Calculated properties

1. MoNbTi₂ (F-43m, #216): r2SCAN + spin-orbit coupling m_orb(Nb) for M ∥ a 0.003 μB, m_orb(Mo) for M ∥ a -0.004 μB
2. Au₈AgCu₂ (Cmmm, #65): DFT-r2SCAN ρλ along the worst axis 13.7 ×10⁻¹⁶ Ω m²
3. forsterite (magnesium orthosilicate) (Pnma, #62): DFT-r2SCAN average linear thermal expansion coefficient at 300 K 9.3 ppm/K, linear thermal expansivity α averaged over the range 300–1000 K 11.3 ppm/K, mean linear CTE at 300 K (full QHA) 9.6 ppm/K, mode-averaged Grüneisen parameter ⟨γ⟩ at T = 300 K 1.30, thermal pressure coefficient γ_V at 300 K 3.5 MPa/K, zero-point volume expansion 1.03 % of volume; vs measured: linear thermal expansion coefficient 11 10⁻⁶/K (olivine, 293 to 1773 K), Grüneisen parameter 1.29 (300 K)
4. Ga₂InPd₂La (P-3m1, #164): DFT-r2SCAN interband imaginary permittivity ε″ at 0.5 eV 52, interband imaginary permittivity ε″ at 0.75 eV 40, interband imaginary permittivity ε″ at 1 eV 23, interband imaginary permittivity ε″ at 1.25 eV 19, interband imaginary permittivity ε″ at 1.5 eV 15, interband imaginary permittivity ε″ at 2 eV 13
5. Ti2VMoN2 (Imm2), -1% uniaxial strain along [001]: DFT-HSE06 volume per atom 11.6 Å³ per atom
6. GdKS₂ (R-3m, #166): SevenNet-0 (machine-learned potential) volume per atom 26.9 Å³ per atom; vs measured: volume 26.20 Å³/atom (303 K, diffraction)
7. ZrTiZn4 (F-43m), +0.75% biaxial strain in the (001) plane: DFT-r2SCAN D(E) averaged from about 0.2 eV below to about 0.2 eV above E_F 0.384 states/eV per atom, spin polarization ratio near the Fermi energy 11.37 %, highest spin moment of any atom 1.520 μB, elastic strain energy 1.244 meV/atom, average in-plane stress (tensile positive) 1.675 GPa
8. Mn₂TiHf (Fm-3m, #225): DFT-r2SCAN volume per atom 16.3 Å³ per atom
9. Hf₂K₂O₅ (Pnna, #52): DFT-r2SCAN (remark: without LO-TO splitting) highest phonon wavenumber at q = 0 (without LO–TO splitting) 772 1/cm
10. ZnHgO₂ (R3m, #160): MACE-MPA-0 (machine-learned potential) enthalpy of formation -0.89 eV/atom
11. Ir₂FeCr (Pmm2, #25): DFT-r2SCAN shear modulus 114 GPa, modulus of elasticity 293 GPa, Poisson's coefficient ν 0.28, mass per unit volume 15.3 g/cm³, bulk modulus of elasticity 222 GPa, universal elastic anisotropy index 0.73
12. Mn₂TbBaO₅ (P4/nmm, #129): r2SCAN+U shear modulus 73.5 GPa, modulus of elasticity 186 GPa, Poisson's coefficient ν 0.26, mass per unit volume 6.83 g/cm³, bulk modulus of elasticity 124 GPa, universal elastic anisotropy index 0.69
13. RbLiMoO4 (Cc), Rb vacancy: r2SCAN with HSE06 band edges (remark: further charges may be stable) ε(0/-1) − E_v 1.50 eV, E_c − ε(0/-1) 4.63 eV
14. Al₃Ag₂Y (P6/mmm, #191): DFT-r2SCAN ρλ along the worst axis 25.3 ×10⁻¹⁶ Ω m²
15. HgSiSe (P3m1, #156), at 2 GPa: DFT-PBEsol D(E) averaged from about 0.2 eV below to about 0.2 eV above E_F 0.302 states/eV per atom, average v_F 8.528 10⁵ m/s
16. Be₂BaP₂ (I4/mmm, #139): DFT-r2SCAN mass per unit volume 3.99 g/cm³, E_hull (compound itself excluded from the hull) -163 meV/atom, atomization energy per atom 4.14 eV/atom